Within PBEsol, rhombohedral ordered Sn0.25Ge0.75Se0.25Te0.75 [R3m, #160] is found to have a hole mass (harmonic mean over directions) of 0.980 m_e.

orthorhombic Al4Ga2LuP7 [Imm2, #44] (at a pressure of 0.5 GPa) was studied in PBEsol, where its hole mass (harmonic mean over directions) equals 0.491 m_e.

Within HSE06, YCuOSe [P4/nmm] is found to have a hole mass (harmonic mean over directions) of 0.568 m_e.

Ca2ScAgS4 [P2/m] (+2.4% uniaxial strain along [100]) was studied in r2SCAN, where its hole mass (harmonic mean over directions) equals 0.609 m_e, its energy relative to the unstrained cell equals 3.574 meV/atom and its uniaxial stress, positive in tension equals 2.335 GPa.

cubic AuBa2P [Fm-3m, #225] was studied in r2SCAN, where its hole mass (harmonic mean over directions) equals 0.266 m_e.

cubic Ba2SbAsO6 [Fm-3m, #225] was studied in PBEsol (remark: doubtful), where its hole mass (harmonic mean over directions) equals 0.572 m_e.

Within r2SCAN, tetragonal AuCsH3 [I4/mmm, #139] is found to have a hole mass (harmonic mean over directions) of 0.626 m_e.

Within BEEF-vdW, tetragonal MgK2GeO4 [I-4, #82] is found to have a hole mass (harmonic mean over directions) of 4.147 m_e.

Within r2SCAN, an atomically thin sheet of MgSnSSe (in-plane ε_xx = ε_yy = +2.25%) is found to have a hole mass (harmonic mean over directions) of 1.393 m_e, an energy relative to the unstrained cell of 10.80 meV/atom and a mean in-plane stress, positive in tension of 2.108 N/m.

Within r2SCAN, monoclinic ordered Hg0.4Zn0.6Se0.6Te0.4 [Cm, #8] (remark: doubtful) is found to have a hole mass (harmonic mean over directions) of 0.125 m_e.

Within r2SCAN, delafossite AlCuO2 [R-3m, #166] (remark: doubtful: two programs disagree under PBEsol) is found to have a hole mass (harmonic mean over directions) of 2.476 m_e. As measured, it has a hole mass of 0.9 m_e (delafossite 3R, single crystal, in the basal plane, 300 K, ARPES).

α-MnSO4 (applied [010]–[100] shear of +1.5%) was studied in r2SCAN, where its hole mass (harmonic mean over directions) equals 1.292 m_e, its largest spin moment on one atom equals 4.599 μB, its energy relative to the unstrained cell equals 0.254 meV/atom and its shear stress equals 0.455 GPa. When unstrained MnSO4 (Cmcm) is measured, the ordered moment is 4.8 μB (for Mn, 4.2 K, neutron powder diffraction).

tetragonal B4NPAs2 [P-4m2, #115] was studied in r2SCAN, where its hole mass (harmonic mean over directions) equals 0.271 m_e.

triclinic In3TlH4S4 [P1, #1] was studied in LDA, where its hole mass (harmonic mean over directions) equals 1.305 m_e.

Within PBEsol, rhombohedral Ca2NCl [R-3m, #166] (remark: doubtful) is found to have a hole mass (harmonic mean over directions) of 2.306 m_e.

rhombohedral ordered In0.8Al0.2P0.8As0.2 [R3m, #160] was studied in r2SCAN, where its hole mass (harmonic mean over directions) equals 0.205 m_e.